Calculated properties

1. HfAg5 [P4/mmm]: PBEsol softest optical mode frequency at q = 0 (negative if unstable) 58.20 cm-1, phonon-limited basal-plane resistivity at 300 K 15.85 μΩ-cm, phonon contribution to the c-axis resistivity at 300 K 22.23 μΩ-cm, electron-phonon coupling constant λ 0.613, 300 K electron mean free path 8.334 nm
2. Au2AgAl [Cmmm]: PET-OMAD-S (machine-learned potential) softest optical mode frequency at q = 0 (negative if unstable) -42.62 cm-1
3. rhombohedral ordered In$_{0.25}$Ga$_{0.75}$Te$_{0.5}$Se$_{0.5}$ [R3m], biaxially strained by -1% in the (0001) plane: HSE06+D3(BJ) softest optical mode frequency at q = 0 (negative if unstable) 23.48 cm-1
4. YRu2P2 [I4/mmm]: PET-OMat-S (machine-learned potential) softest optical mode frequency at q = 0 (negative if unstable) 113.6 cm-1
5. wurtzite BP [P63mc]: r²SCAN softest optical mode frequency at q = 0 (negative if unstable) 224.8 cm-1, κ$_{l}$,avg (300 K) 415.4 W/mK, lattice thermal conductivity perpendicular to the c axis at 300 K 440.4 W/mK, lattice thermal conductivity in the c direction at 300 K 365.2 W/mK, average κ$_{L}$ at 300 K (isotopically pure) 451.4 W/mK; vs measured: BP (F-43m): thermal conductivity 350 W/(m K) (300 K), thermal conductivity 490 W/(m K) (295 K, time-domain thermoreflectance); BP (zincblende, F-43m): thermal conductivity 4.6 W/(cm K), or 460 W/(m K)
6. tetragonal Mn$_{3}$FeAl$_{4}$ [P4/mmm]: PET-OMat-S (machine-learned potential) (remark: doubtful: it relaxed to a cell whose proportions differ from the given one's by over 8%) softest optical mode frequency at q = 0 (negative if unstable) 110.5 cm-1
7. SrCa4Ag2 [P21/m]: PBEsol softest optical mode frequency at q = 0 (negative if unstable) 33.81 cm-1
8. AsAt3 [R-3], at 6 GPa: rVV10 softest optical mode frequency at q = 0 (negative if unstable) 39.90 cm-1